DFT results

Sc5Co2 [C2/c] | r²SCAN | bulk modulus B0: 75 GPa
Pd3FePt4 [P4/mmm] | GGA-PBEsol | C13: 196.6 GPa | C33: 308.7 GPa | C44: 89.41 GPa | largest atomic spin magnetic moment: 2.971 Bohr magnetons | νH: 0.355 | longitudinal acoustic velocity (polycrystalline average): 4.548 km/s
CsOsTeO6 [Imma] | r2SCAN shifted to the HSE06 gap | na(589 nm): 3.90 | real part of the refractive index for E ∥ b at 589 nm: 2.15 | nc(589 nm): 2.41
Sc3Rh2In4 [P-6] | r²SCAN | average volume of scandium atoms by Bader partitioning: 12.0 Å3 | average volume of rhodium atoms by Bader partitioning: 23.7 Å3 | average volume of indium atoms by Bader partitioning: 24.1 Å3
NbIBr2Cl [Immm] | r2SCAN+rVV10 | ρ: 4.55 g/cm3 | energy relative to competing phases: 25 meV atom⁻¹ | crystal binding energy relative to isolated atoms: 3.54 eV/atom
MoSi2(110)/single-layer GaSe contact | r2SCAN+rVV10 with HSE06 band edges (remark: this method failed a lab check: a barrier's change between two contacts, against spectra) | electron injection barrier: 0.595 eV | hole injection barrier: 2.393 eV
Cu2CaGeTe4 [Aem2] | HSE | computed band gap Eg: 0.00 eV
Mg2FePt9 [P4/mmm] | r²SCAN | bulk modulus B0: 218 GPa
ordered Ga0.5Al0.5P [R3m] | r2SCAN + SOC | S (undoped, 900 K): -186 uV/K
Al4GeO8 [C2/m] | r²SCAN | n-type DOS effective mass: 0.44 m₀ | effective density of states for electrons at T = 300 K: 7.2e+18 per cm³ | energy difference between the first and second conduction bands: 2.48 eV | hole effective mass: 5.3 m₀ | density of states effective mass of holes: 6.9 m₀ | effective DOS Nv (T = 300 K): 4.5e+20 per cm³
La3MoO7 [P212121] | r2SCAN+U | average phonon frequency of the La atoms: 135 cm^-1 | average phonon frequency of the Mo atoms: 251 cm^-1 | average phonon frequency of the O atoms: 374 cm^-1
Ti3NbCu2 [P4/mmm] | PET-OMat-S (machine-learned potential) | bulk modulus B0: 122 GPa
amorphous Ge21Si18S61 | r2SCAN+rVV10 (remark: a learned potential made the glass) | mean Born effective charge (BEC) on germanium atoms: 2.06 e | mean Born effective charge (BEC) on sulfur atoms: -1.45 e | mean Born effective charge (BEC) on silicon atoms: 2.50 e
V2MnRh9 [P4/mmm] | r²SCAN | magnitude of e²qQ/h at the Mn site: 3.51 MHz | frequency of the uppermost Mn NQR line: 1.05 MHz
MgV4O4(PO4)4 [P-1] | r2SCAN+U | T_Curie: 14 K | T_MFA: 35 K | paramagnetic Curie–Weiss temperature: 35 K | width of the magnon spectrum: 30 meV | spin wave stiffness parameter Dsw: 33 meV Å² | micromagnetic exchange constant: 0.08 pJ/m
cubic Y2O3, defect pair of an O self-interstitial and an O self-interstitial | HSE | E_bind (Fermi level at the host's own trapped hole's level, > 0 is attractive): -0.94 eV | E_bind (EF = Ev + Eg/2, > 0 is attractive): -1.20 eV | E_bind (neutral pair from neutral constituents, > 0 is attractive): 0.09 eV
CaThNb2O8 [C2] | r2SCAN, quasi-harmonic to first order | r2SCAN-calculated average linear thermal expansivity at T = 300 K: 12.5 ×10⁻⁶ K⁻¹ | r²SCAN mean coefficient of linear thermal expansion (CLTE) between 300 and 1000 K: 13.6 ×10⁻⁶ K⁻¹ | Grüneisen γ (300 K, r²SCAN): 1.79 | αV BT (300 K, r²SCAN): 4.35 MPa/K
RbPbIO6 [P6322] | r²SCAN | Rb 4p orbital occupancy per atom: 6.0 | centre of gravity of the occupied Rb 4p states with respect to the top of the valence band: -7.82 eV | Pb 6s orbital occupancy per atom: 1.0 | centre of gravity of the occupied Pb 6s states with respect to the top of the valence band: -6.85 eV | Pb 6p orbital occupancy per atom: 0.9 | centre of gravity of the occupied Pb 6p states with respect to the top of the valence band: -3.44 eV
CuAg3Zn4 [P4/mmm] | r²SCAN | mean density of states in a window of roughly ±0.2 eV centred on EF: 0.227 states/eV per atom
Rh7Ni2 [P-31m] | r²SCAN | C13: 131.0 GPa | C33: 453.4 GPa | C44: 111.2 GPa | largest atomic spin magnetic moment: 0.934 Bohr magnetons | νH: 0.272 | longitudinal acoustic velocity (polycrystalline average): 6.051 km/s
Sc2RuGe2 [Immm] | HSE | computed band gap Eg: 0.00 eV
Cu2HgSnTe2Se2 [C2], Se-on-Te antisite, Δμ at the growth limit of lowest defect ΔHf | r2SCAN+rVV10 with HSE06 band edges | E_form (EF at midgap): 0.10 eV
TlGeCl2F [P21/m] | r2SCAN+rVV10 | effective mass of electrons: 0.66 m₀
Zr4NiGa [P4/mcc] | HSE12s | mean density of states in a window of roughly ±0.4 eV centred on EF: 0.933 states/eV per atom
marshite (CuI) | r2SCAN + SOC | valence-band spin-orbit splitting ΔSO: 0.42 eV | SOC-induced valence-band spin splitting: 0.00 meV | spin splitting ΔCB: 0.00 meV
LaBiOS2 [P4/nmm] | HSE06 + SOC | intrinsic Seebeck coefficient at 600 K with DOS scattering: -270 uV/K | intrinsic Seebeck coefficient at 900 K with DOS scattering: -202 uV/K
SrIrSn [C2/m] | r²SCAN | shear elastic modulus: 25.9 GPa | elastic modulus (E): 66.8 GPa | Poisson coefficient: 0.29 | ρ: 8.35 g/cm3 | bulk modulus B: 51.4 GPa | universal anisotropy index (5G_V/GR + KV/KR − 6): 1.3
interface of Al0.6875Ga0.3125Sb with In0.25Ga0.75Sb grown on GaSb(001) | HSE06 + SOC | electron barrier from Al0.6875Ga0.3125Sb into In0.25Ga0.75Sb: -0.561 eV | hole barrier from Al0.6875Ga0.3125Sb into In0.25Ga0.75Sb: -0.375 eV | computed Eg(Al0.6875Ga0.3125Sb): 1.335 eV | computed Eg(In0.25Ga0.75Sb): 0.400 eV
LaMg5 [F-43m] | BEEF-vdW | formation enthalpy: -0.03 eV/atom
Nb2Ir2GaSb [I-42d], C on Sb's site | r2SCAN with HSE06 band edges | E(0/-1) - E_VBM: 0.01 eV | E_CBM - E(0/-1): 0.97 eV
BaNb2O6 [C2/m], uniaxially strained by -2.4% along [001] | HISS+SOC | cell volume per atom: 15.2 A^3/atom [lab value: unstrained BaNb2O6 (P21/c): volume 13.86 Å³/atom (diffraction)]
Li(110) on ZrSiO4(100) (zircon structure) | r2SCAN+rVV10 | film–substrate separation: 1.31 Å